Calculated properties

HSE06 hybrid DFT predicts that SnGe3S4 (Pm) has a computed band gap of 1.5 eV. In experiments on Ge0.75Sn0.25S (Pnma), the band gap is 1.4 eV (nanostructure, diffuse reflectance).
r2SCAN+U gives monoclinic TiCsP2O7 (P2_1/c) a valence-band effective DOS at 300 K of 1.2e+21 per cm³, an energy separation to the next valence band of the same spin of 0.00 eV and a ΔE to VB top of opposite spin of 2.48 eV.
r2SCAN+rVV10 predicts that C13HF9N2 (P-1) has an average partial charge on carbon by Bader partitioning of 0.54 e, an average partial charge on hydrogen by Bader partitioning of 0.53 e, an average partial charge on nitrogen by Bader partitioning of -0.78 e and an average partial charge on fluorine by Bader partitioning of -0.66 e.
r2SCAN meta-GGA predicts that orthorhombic ThCrN2 (Pmmn) has a mass density of 9.85 g/cm^3, a decomposition energy (negative if stable) of 114 meV atom⁻¹, a cohesive energy E_c of 6.06 eV per atom and a D(E_F) of 0.13 per eV per atom.